compound, space group, case, functional, result, experiment
Cs2GeI4, Fmm2, -, r²SCAN+rVV10, net magnetization 0.00 μB per atom, -
rock-salt rubidium chloride, Fm-3m, at 1 GPa, GGA-PBE, computed smallest direct gap 5.022 eV, RbCl (Fm-3m) at ambient pressure: band gap = 8.3 eV
hexagonal diamond elemental silicon, P6_3/mmc, -, HSE06, computed energy band gap 0.98 eV, "band gap = 1.2 eV (4-layer polytype, optical transmission)"
Sc4In3Ga, I4/mmm, -, GGA-PBE, crystallographic density Dx 5.66 g/cm^3; cohesive energy 3.71 eV/atom; D(EF) 0.63 per eV per atom, -
(010) PdNiSi2 surface, P2_1/m, 3.4 Å film, GGA-PBE, WF 4.56 eV, -
cubic gallium(III) phosphide, -, -0.5% biaxial strain in the (001) plane, PET-OMAD-S+D3(BJ) (machine-learned potential), total energy per atom referenced to zero strain 0.416 meV atom⁻¹; mean biaxial stress (tension positive) -0.654 GPa, -
KBaMn2O5, Immm, -, r²SCAN, V/N 13.3 Å³/atom, -
α-LiAlO2, R-3m, "-4.5% uniaxial strain along [0001], other dimensions held", GGA-PBEsol, wavenumber of the lowest-lying optical phonon at the Brillouin zone centre (negative if imaginary) 308.6 cm⁻¹, -
Cr3IrO6F2, Cmmm, transition: Curie, PBE force theorem, θCW (magnetic force theorem) 178 K; spin-wave bandwidth (magnetic force theorem) 86 meV; Dsw (magnetic force theorem) 170 meV Å², -
TiTaSi2, R-3m, -, GGA-PBEsol, wavenumber of the lowest-lying optical phonon at the Brillouin zone centre (negative if imaginary) 168.1 cm⁻¹, -
PdTe2 (palladium ditelluride), P-3m1, at 2 GPa, PET-OMAD-S (machine-learned potential), GH 33.30 GPa; Young's modulus (Voigt–Reuss–Hill average) 88.56 GPa; C11 145.3 GPa; C12 59.76 GPa; C13 68.84 GPa; C33 102.1 GPa, -
cubic tantalum monocarbide, -, +1.2% uniaxial strain along [001], GGA-PBE, "average DOS within approximately ±0.2 eV of the Fermi level 0.323 states/eV per atom; mean Fermi velocity ⟨vF⟩ 9.393 10⁵ m/s; polarization-averaged intraband plasma energy 8.116 eV; Drude plasma frequency for light polarized in the basal plane 8.143 eV; ħω_p,c 8.060 eV; direction-averaged resistivity scaling figure of merit (ρ0λ) 7.109 10⁻¹⁶ Ω m²", unstrained TaC (Fm-3m): plasma energy = 7.9 eV (fit to optical phase data)